Calculated properties

formula & space group & method & result & measured \\
\hline
NbTlB$_{2}$O$_{6}$ & Pna2$_{1}$, orthorhombic & r2SCAN & shear modulus μ 26.2 GPa; Young's modulus 63.9 GPa; Poisson's ratio 0.22; calculated density 5.03 g/cm3; bulk modulus B 37.8 GPa; A^U 1.8 & - \\
GaCd$_{2}$CuTe$_{4}$ & I$\bar{4}$2m, tetragonal & r2SCAN+rVV10 & shear modulus μ 19 GPa; Young's modulus 50 GPa & - \\
MoWTeSe$_{3}$ & P3m1, trigonal & r2SCAN+rVV10 & shear modulus μ 35.3 GPa; Young's modulus 85.2 GPa; Poisson's ratio 0.21; calculated density 8.18 g/cm3; bulk modulus B 37.9 GPa; A^U 3.6 & - \\
Al$_{9}$NiLa & P6$_{3}$/mmc, hexagonal & r2SCAN & shear modulus μ 33.7 GPa; Young's modulus 89.6 GPa; Poisson's ratio 0.33; calculated density 3.78 g/cm3; bulk modulus B 85.9 GPa; A^U 1.3 & - \\
Ti2Pd3Au4 & C2/m & r2SCAN & shear modulus μ 57.2 GPa; Young's modulus 155 GPa; Poisson's ratio 0.35; calculated density 13.9 g/cm3; bulk modulus B 177 GPa; A^U 1.0 & - \\
Mo$_{2}$NbZr & P4/mmm, tetragonal & r2SCAN & shear modulus μ 37.6 GPa; Young's modulus 105 GPa; Poisson's ratio 0.40; calculated density 8.88 g/cm3; bulk modulus B 180 GPa; A^U 1.6 & - \\
KLaGeSe4 & P21 & r2SCAN+rVV10 & shear modulus μ 13.5 GPa; Young's modulus 33.9 GPa; Poisson's ratio 0.26; calculated density 4.56 g/cm3; bulk modulus B 22.7 GPa; A^U 0.63 & - \\
InMoNb$_{2}$ & P4/mmm, tetragonal & r2SCAN & shear modulus μ 60.7 GPa; Young's modulus 162 GPa; Poisson's ratio 0.34; calculated density 9.05 g/cm3; bulk modulus B 164 GPa; A^U 1.3 & - \\
SnPt$_{2}$Ca$_{2}$ & Immm, orthorhombic & r2SCAN & shear modulus μ 37.7 GPa; Young's modulus 98.8 GPa; Poisson's ratio 0.31; calculated density 8.66 g/cm3; bulk modulus B 82.4 GPa; A^U 0.70 & - \\
Ca5LaN4 & C2/m & r2SCAN & shear modulus μ 36.0 GPa; Young's modulus 90.1 GPa; Poisson's ratio 0.25; calculated density 3.20 g/cm3; bulk modulus B 59.3 GPa; A^U 0.46 & - \\
Cd$_{9}$Te$_{7}$Se$_{2}$ & P$\bar{4}$m2, tetragonal & r2SCAN+rVV10 & shear modulus μ 13 GPa; Young's modulus 36 GPa & - \\
Y2Th4SnSe12 & P-1 & r2SCAN+rVV10 & shear modulus μ 35 GPa; Young's modulus 90 GPa & - \\
LiBaPO4 & P31c & r2SCAN & shear modulus μ 21.8 GPa; Young's modulus 59.5 GPa; Poisson's ratio 0.36; calculated density 4.03 g/cm3; bulk modulus B 72.9 GPa; A^U 6.4 & - \\
pyrargyrite (silver orthothioantimonite) & - & r2SCAN & shear modulus μ 7 GPa; Young's modulus 19 GPa & - \\
TaHf$_{5}$N$_{6}$ & C2/m, monoclinic & r2SCAN & shear modulus μ 155 GPa; Young's modulus 394 GPa; Poisson's ratio 0.27; calculated density 14 g/cm3; bulk modulus B 291 GPa; A^U 0.81 & - \\
Zn$_{2}$Pd$_{2}$Sr & I4/mmm, tetragonal & r2SCAN+rVV10 & shear modulus μ 31 GPa; Young's modulus 83 GPa & - \\
VNiAg$_{2}$S$_{4}$ & P$\bar{4}$2m, tetragonal & r2SCAN & shear modulus μ 12.8 GPa; Young's modulus 33.8 GPa; Poisson's ratio 0.32; calculated density 3.97 g/cm3; bulk modulus B 31.3 GPa; A^U 2.0 & - \\
SnPdSc$_{2}$ & P2$_{1}$/m, monoclinic & r2SCAN & shear modulus μ 41.0 GPa; Young's modulus 107 GPa; Poisson's ratio 0.30; calculated density 6.24 g/cm3; bulk modulus B 88.1 GPa; A^U 1.3 & - \\
MnK$_{2}$Te$_{2}$ & Ibam, orthorhombic & r2SCAN+rVV10 & shear modulus μ 8.4 GPa; Young's modulus 22.2 GPa; Poisson's ratio 0.32; calculated density 3.64 g/cm3; bulk modulus B 20.6 GPa; A^U 1.1 & - \\
Co$_{3}$CuO$_{4}$ & R$\bar{3}$m, rhombohedral & r2SCAN+U & shear modulus μ 46 GPa; Young's modulus 126 GPa & - \\
Sc$_{6}$YTe$_{8}$ & Fm$\bar{3}$m, cubic & r2SCAN+rVV10 & shear modulus μ 38.0 GPa; Young's modulus 94.4 GPa; Poisson's ratio 0.24; calculated density 5.69 g/cm3; bulk modulus B 61.0 GPa; A^U 0.98 & - \\
CoGe$_{2}$ (cobalt digermanide) & C2/m, monoclinic & r2SCAN & shear modulus μ 64.8 GPa; Young's modulus 168 GPa; Poisson's ratio 0.30; calculated density 7.92 g/cm3; bulk modulus B 136 GPa; A^U 1.5 & CoGe2 (face-centered orthorhombic): density = 7.5 g/cm³ \\
NaMoO2 & P-1 & r2SCAN & shear modulus μ 104 GPa; Young's modulus 258 GPa & - \\
Al$_{4}$NiYGe$_{2}$ & R$\bar{3}$m, rhombohedral & r2SCAN & shear modulus μ 66 GPa; Young's modulus 160 GPa & - \\
beta-zirconium nitride bromide & - & r2SCAN+rVV10 & shear modulus μ 25.9 GPa; Young's modulus 67.0 GPa; Poisson's ratio 0.29; calculated density 5.47 g/cm3; bulk modulus B 40.9 GPa; A^U 4.7 & - \\
Zr2Si & I4/mcm & r2SCAN & shear modulus μ 95 GPa; Young's modulus 230 GPa & - \\
HfLa$_{2}$CaO$_{6}$ & R3, rhombohedral & r2SCAN & shear modulus μ 59.3 GPa; Young's modulus 152 GPa; Poisson's ratio 0.28; calculated density 6.63 g/cm3; bulk modulus B 106 GPa; A^U 0.40 & - \\
AlGa$_{2}$Hf & P4/mmm, tetragonal & r2SCAN & shear modulus μ 42.1 GPa; Young's modulus 112 GPa; Poisson's ratio 0.33; calculated density 8.57 g/cm3; bulk modulus B 108 GPa; A^U 0.33 & - \\
UB$_{2}$ (uranium diboride) & P6/mmm, hexagonal & r2SCAN & shear modulus μ 214 GPa; Young's modulus 476 GPa & shear modulus = 145.5 GPa (polycrystal, resonant ultrasound), Young's modulus = 316.3 GPa (polycrystal, resonant ultrasound) \\
cubic cobaltosic oxide & - & r2SCAN+U & shear modulus μ 89 GPa; Young's modulus 235 GPa & shear modulus = 83.7 GPa (polycrystal, 295 K, resonant ultrasound spectroscopy), Young's modulus = 219 GPa (polycrystal, 295 K, resonant ultrasound spectroscopy) \\
Fe2NiZnN & Cmmm & r2SCAN & shear modulus μ 80.4 GPa; Young's modulus 210 GPa; Poisson's ratio 0.31; calculated density 7.62 g/cm3; bulk modulus B 181 GPa; A^U 0.30 & - \\
cubic perovskite SrFeO3 & Pm-3m & r2SCAN+U & shear modulus μ 102 GPa; Young's modulus 255 GPa; Poisson's ratio 0.24; calculated density 5.57 g/cm3; bulk modulus B 165 GPa; A^U 0.06 & density = 5.488 g/cm³ (perovskite, from unit-cell volume), bulk modulus = 146 GPa \\